Calculated properties

Calculations on TaAu [Pmmn, no. 59] with PBEsol yield a lowest q = 0 optical phonon frequency ν_opt (minus sign if imaginary) of 103.6 cm⁻¹, a mean linear expansion coefficient α at room temperature of 8.068 ×10⁻⁶ K⁻¹, a mode-averaged Grüneisen parameter at room temperature of 2.215, an isobaric heat capacity at room temperature of 49.96 J/(mol K) and an entropy at 298.15 K of 82.06 J/(mol K).
Calculations on strontium metaniobate (SrNb2O6) [C2/m, no. 12] with PBEsol yield a lowest q = 0 optical phonon frequency ν_opt (minus sign if imaginary) of 107.7 cm⁻¹, a relative permittivity εr (electronic contribution, averaged over directions) of 4.173, a mean linear expansion coefficient α at room temperature of 3.876 ×10⁻⁶ K⁻¹, a mode-averaged Grüneisen parameter at room temperature of 0.489, an isobaric heat capacity at room temperature of 172.62 J/(mol K) and an entropy at 298.15 K of 189.36 J/(mol K). Experiment gives SrNb2O6 (P21/c) a heat capacity of 170.2 J/(mol K) (298.15 K) and a standard entropy of 173.9 J/(mol K) (298.15 K, low-temperature heat capacity).
With r²SCAN, we obtain for Ir2Si [Fm-3m] a lowest q = 0 optical phonon frequency ν_opt (minus sign if imaginary) of 160.4 cm⁻¹, a mean linear expansion coefficient α at room temperature of 6.105 ×10⁻⁶ K⁻¹, a mode-averaged Grüneisen parameter at room temperature of 1.967, an isobaric heat capacity at room temperature of 69.57 J/(mol K) and an entropy at 298.15 K of 92.31 J/(mol K). Experimentally, Ir2Si (Pnma) has a linear thermal expansion coefficient of 9.37 10⁻⁶/K (powder, 298 to 1373 K, high-temperature X-ray diffraction).
With r²SCAN, we obtain for SrNbNO2 [P4mm, no. 99] a lowest q = 0 optical phonon frequency ν_opt (minus sign if imaginary) of 140.4 cm⁻¹, a mode-averaged Grüneisen parameter at room temperature of -0.168, an isobaric heat capacity at room temperature of 98.40 J/(mol K) and an entropy at 298.15 K of 110.30 J/(mol K).